Simulation summary

crystal; symmetry; system; functional; result; measured
Ti2SnC MAX phase; P63/mmc; -; optB88-vdW; "elastic modulus C33 262 GPa; elastic modulus C44 93.8 GPa; elastic modulus C66 88.1 GPa"; -
tetragonal KNa2O4V; No. 121; -; PBEsol; "elastic modulus C33 41.20 GPa; elastic modulus C44 21.99 GPa; polycrystalline Poisson's ratio ν (Hill average) 0.312; polycrystalline longitudinal elastic wave velocity vl 4.984 km/s; aggregate shear-wave velocity VS 2.603 km/s; Debye characteristic temperature from elastic data 351.5 K"; -
tetragonal Al2CdTi; No. 123; -; r2SCAN; "elastic modulus C33 191.3 GPa; elastic modulus C44 68.72 GPa; polycrystalline Poisson's ratio ν (Hill average) 0.227; polycrystalline longitudinal elastic wave velocity vl 6.151 km/s; aggregate shear-wave velocity VS 3.657 km/s; Debye characteristic temperature from elastic data 471.0 K"; -
rhombohedral InMg3Rh3; No. 166; -; HSE12s; "elastic modulus C33 177.0 GPa; elastic modulus C44 66.86 GPa; polycrystalline Poisson's ratio ν (Hill average) 0.261"; -
hexagonal AgAuBa2Sb2; No. 187; -; PBEsol; "elastic modulus C33 56.66 GPa; elastic modulus C44 26.49 GPa; polycrystalline Poisson's ratio ν (Hill average) 0.249; polycrystalline longitudinal elastic wave velocity vl 3.410 km/s; aggregate shear-wave velocity VS 1.970 km/s; Debye characteristic temperature from elastic data 209.2 K"; -
B2 AlNi; -; -; vdW-DF-cx; "elastic modulus C33 222 GPa; elastic modulus C44 123 GPa; elastic modulus C66 123 GPa"; C44 112 GPa (B2, single crystal, 298 K)
ZrWSe4; R3m; 2 + 2 superlattice; rVV10; "elastic modulus C33 49.45 GPa; elastic modulus C44 9.59 GPa; polycrystalline Poisson's ratio ν (Hill average) 0.290"; -
α-Ti; No. 194; -; r²SCAN0; "elastic modulus C33 271 GPa; elastic modulus C44 86.1 GPa; elastic modulus C66 82.4 GPa"; C33 180.7 GPa (α, hexagonal close-packed, single crystal, 298 K, adiabatic), C44 46.7 GPa (hexagonal, single crystal, 293 K), C66 35 GPa (hcp)
Sr4CaO5; I4/m; -; PBEsol; "elastic modulus C33 188.5 GPa; elastic modulus C44 57.45 GPa; polycrystalline Poisson's ratio ν (Hill average) 0.236; polycrystalline longitudinal elastic wave velocity vl 6.096 km/s; aggregate shear-wave velocity VS 3.585 km/s; Debye characteristic temperature from elastic data 467.9 K"; -
scheelite-type BaWO4; I41/a; -; r²SCANh; "elastic modulus C33 86.0 GPa; elastic modulus C44 28.9 GPa; elastic modulus C66 36.4 GPa"; -
chalcopyrite As2CdGe; -; -; r2SCAN; "elastic modulus C33 81.0 GPa; elastic modulus C44 42.1 GPa"; C33 86.6 GPa (single crystal), C44 42.1 GPa (chalcopyrite, single crystal, 290 K, ultrasonic wave velocity)
half-Heusler HfCoSb; F-43m; -; AM05; "elastic modulus C33 304 GPa; elastic modulus C44 80.5 GPa; elastic modulus C66 80.5 GPa"; -
TaPd2Zn; P4/mmm; -; PBEsol; "elastic modulus C33 247.8 GPa; elastic modulus C44 113.0 GPa; intraband plasma frequency ωp (isotropic average) 5.926 eV; free-carrier plasma energy in the ab plane 6.000 eV; bare c-axis plasma frequency ωp,c 5.774 eV; ρ × λ (directional average) 9.472 10⁻¹⁶ Ω m²"; -
hexagonal AsBaK; No. 189; -; r2SCAN; "elastic modulus C33 54.65 GPa; elastic modulus C44 15.01 GPa; polycrystalline Poisson's ratio ν (Hill average) 0.278; polycrystalline longitudinal elastic wave velocity vl 3.421 km/s; aggregate shear-wave velocity VS 1.897 km/s; Debye characteristic temperature from elastic data 192.3 K"; -
4H-CSi; -; initially P63mc; PBEsol; "elastic modulus C33 545.8 GPa; elastic modulus C44 157.0 GPa; polycrystalline Poisson's ratio ν (Hill average) 0.172; empirical Vickers hardness estimate 28.09 GPa; polycrystalline longitudinal elastic wave velocity vl 12.09 km/s; aggregate shear-wave velocity VS 7.606 km/s"; "C33 565 GPa (hexagonal (4H, 6H), single crystal, one value given for both 4H and 6H), C44 169 GPa (hexagonal (4H, 6H), single crystal, one value given for both 4H and 6H), Poisson's ratio 0.14 (4H), Knoop hardness 23.98 GPa (4-layer polytype, ceramic, 300 g load, mixed 4H/6H, powder with 1.69 wt% O), longitudinal speed of sound 13.5 km/s (4H); CSi (phase not stated): transverse speed of sound 7750 m/s (ceramic, ultrasonic pulse-echo)"
C15 Al2Gd; -; -; vdW-DF3-opt2; "elastic modulus C33 166 GPa; elastic modulus C44 58.5 GPa; elastic modulus C66 58.5 GPa"; C44 64.61 GPa (4 K, measured elastic constants)